Values from experiment

By experiment, one obtains for BaTeO4 (P21/c, 24 atoms per cell, 295 K, diffraction) a cell volume of 401 Å³.